compound & symmetry & system & theory & remark & total magnetic moment per atom [μ_B/atom] & experimental value \\
\hline
Zr$_2$CoP$_2$ & P6$_3$/mmc & - & r²SCAN & - & 0.00 & - \\
CdPo & F-43m & - & HSE06+D3 & - & 0.00 & - \\
Ag$_7$BiF$_{12}$ & R-3 & - & r²SCAN & - & 0.10 & - \\
CePdZn & P-62m & - & r²SCAN & - & 0.00 & - \\
Co$_8$Al$_3$C & P422 & cell parameters taken from W$_8$Al$_3$C & rSCAN & - & 1.10 & - \\
Th7Te12 & P-6 & - & r2SCAN+rVV10 & the magnetic order is undecided & 0.01 & - \\
Ni$_5$RhGa$_2$ & Pbam & - & r²SCAN & - & 0.30 & - \\
La$_2$NiSe$_4$ & Fmmm & - & r²SCAN & - & 0.00 & - \\
C$_{20}$H$_{20}$MnN$_6$O$_{10}$ & P-1 & - & r2SCAN+rVV10 & - & 0.09 & - \\
Pb$_2$MgSe$_3$ & P-3m1 & - & r2SCAN+rVV10 & - & 0.00 & - \\
Na$_2$CoO$_3$ & Cmc2$_1$ & - & r²SCAN & - & 0.00 & - \\
Ni(NO$_3$)$_2$·2H$_2$O & P2$_1$/c & - & r2SCAN+U+rVV10 & - & 0.13 & - \\
VCrNiPt & Pmmm & - & r²SCAN & - & 0.37 & - \\
Cs$_4$Cu$_3$F$_{10}$ & C2 & - & r²SCAN & - & 0.18 & - \\
VFe$_5$Rh$_6$ & P2/m & - & r²SCAN & - & 1.64 & - \\
Ba$_6$Pd$_2$Au & C2/m & - & r2SCAN+rVV10 & - & 0.07 & - \\
LaTh$_2$PuS$_4$ & P2/m & - & r²SCAN & - & 0.00 & - \\
Sc6NbTe2 & P-62m & - & r²SCAN & - & 0.00 & - \\
FeCo2Pb & Fm-3m & on the lattice of FeCo2Ge & TM & - & 1.32 & - \\
LaTaON$_2$ & Fmmm & - & r2SCANh & - & 0.00 & - \\
Mn$_3$O$_2$F$_4$ & C2/m & - & r2SCAN+U & - & 0.00 & - \\
BaNiN & Pnma & - & GGA-PBEsol & - & 0.00 & - \\
CuGeSiO5 & Pnnm & - & r2SCAN+U+rVV10 & - & 0.00 & - \\
ilmenite NiTiO3 & R-3 & - & LDA & in its own antiferromagnetic order & 0.00 & saturation moment per atom 0.446 μB (in a saturating field, 1.5 K, pulsed-field magnetisation) \\
K$_2$UZr$_2$S$_6$ & C2/m & - & r2SCAN+rVV10 & - & 0.00 & - \\
ZnCrAs2O7 & P21/c & - & r2SCAN+U & - & 0.00 & - \\
Sr$_7$Ni & C2/c & - & r²SCAN & - & 0.06 & - \\
SrMgNiF$_6$ & P-31c & - & r2SCAN+U & - & 0.22 & - \\
Bi$_2$UO$_6$ & P-3m1 & - & r2SCAN+U & - & 0.00 & - \\
Ti$_3$CO$_3$ & P2$_1$/m & - & r²SCAN & - & 0.00 & - \\
Sr2CoTaO6 & C2/m & - & r2SCAN+U & - & 0.00 & - \\
MoFe & R-3m & - & r²SCAN & - & 0.00 & - \\